Comparing methods with experiment: volume

rock-salt CsCl
- lab: 43.24 Å³/atom (diffraction)
- calculated, revPBE+D3: 45.84 Å³/atom
- calculated, vdW-DF2: 41.74 Å³/atom
- calculated, PET-MAD-S 1.6 (machine-learned potential): 42.65 Å³/atom
- calculated, PBE: 44.15 Å³/atom
- calculated, PBEsol: 41.05 Å³/atom

C10H14MgN4O8 (P-1)
- lab: 9.69 Å³/atom (293 K, diffraction)
- calculated, r2SCAN+D3(BJ): 9.122 Å³/atom
- calculated, rVV10: 9.276 Å³/atom
- calculated, HSE06+D3: 9.232 Å³/atom
- calculated, PET-MAD-S 1.6+D3(BJ) (machine-learned potential): 9.132 Å³/atom
- calculated, SevenNet-l3i5+D3(BJ) (machine-learned potential): 9.14 Å³/atom

SiCH2Cl3 (P21/c)
- lab: 19.73 Å³/atom (205 K, diffraction)
- calculated, r2SCAN+rVV10: 18.76 Å³/atom

YbPo (Fm-3m)
- lab: 35.00 Å³/atom (diffraction)
- calculated, TM: 32.04 Å³/atom
- calculated, PBEsol: 32.07 Å³/atom
- calculated, optB88-vdW: 33.27 Å³/atom
- calculated, r2SCAN+SOC: 33.15 Å³/atom
- calculated, r2SCAN: 33.74 Å³/atom

C5H8N4OS (P21/c)
- lab: 10.23 Å³/atom (293 K, diffraction)
- calculated, r2SCAN+rVV10: 9.64 Å³/atom

EuZn5 (P6/mmm)
- lab: 18.42 Å³/atom (diffraction)
- calculated, r2SCAN+rVV10: 17.18 Å³/atom
- calculated, r2SCAN: 17.49 Å³/atom

CeAs (Fm-3m)
- lab: 27.82 Å³/atom (diffraction)
- calculated, r2SCAN+U: 28.73 Å³/atom
- calculated, r2SCAN: 28.23 Å³/atom
- calculated, PBE: 26.83 Å³/atom
- calculated, r2SCAN+rVV10: 27.74 Å³/atom

Na2UBr6 (P-3m1)
- lab: 33.07 Å³/atom (diffraction)
- calculated, r2SCAN+U: 33.1 Å³/atom

C2H10AlB5N2O10 (Pc)
- lab: 9.34 Å³/atom (293 K, diffraction)
- calculated, r2SCAN+rVV10: 9.08 Å³/atom

ZrTiF6 (Fm-3m)
- lab: 17.29 Å³/atom (diffraction)
- calculated, r2SCAN: 17.28 Å³/atom
- calculated, PBE: 17.41 Å³/atom
- calculated, HSE06: 17.61 Å³/atom
- calculated, r2SCANh: 17.39 Å³/atom
- calculated, r2SCAN+U: 17.63 Å³/atom

CaYb2O4 (Pnma)
- lab: 13.37 Å³/atom (diffraction)
- lab: 13.38 Å³/atom (diffraction)
- calculated, r2SCAN: 13.22 Å³/atom

NaZnSb (P4/nmm)
- lab: 24.61 Å³/atom (diffraction)
- calculated, LDA: 22.53 Å³/atom
- calculated, PBE: 24.99 Å³/atom
- calculated, PBEsol: 23.83 Å³/atom
- calculated, r2SCAN: 24.23 Å³/atom
- calculated, CHGNet 0.3.0 (machine-learned potential): 25.54 Å³/atom

CuSn(NH3)2(OH)6 (P-1)
- lab: 7.88 Å³/atom (diffraction)
- calculated, PET-OMat-S+D3(BJ) (machine-learned potential): 7.638 Å³/atom
- calculated, r2SCAN+rVV10: 7.55 Å³/atom
- calculated, rev-vdW-DF2: 7.741 Å³/atom
- calculated, SevenNet-0+D3(BJ) (machine-learned potential): 7.643 Å³/atom
- calculated, r2SCAN+D3(BJ): 7.484 Å³/atom

PbSO3 (P21/m)
- lab: 14.77 Å³/atom (diffraction)
- calculated, LDA: 13.72 Å³/atom
- calculated, PBEsol: 14.45 Å³/atom
- calculated, PBE: 15.46 Å³/atom
- calculated, HSE06: 15.01 Å³/atom
- calculated, r2SCAN: 14.73 Å³/atom

NaNbSe2 (P63/mmc)
- lab: 20.10 Å³/atom (diffraction)
- calculated, PBEsol: 19.96 Å³/atom
- calculated, r2SCAN: 20.42 Å³/atom
- calculated, HSE06: 20.16 Å³/atom
- calculated, LDA: 19.3 Å³/atom
- calculated, PBE: 20.75 Å³/atom

C6H7NO3S (P21/c)
- lab: 9.46 Å³/atom (120 K, diffraction)
- calculated, r2SCAN+rVV10: 9.16 Å³/atom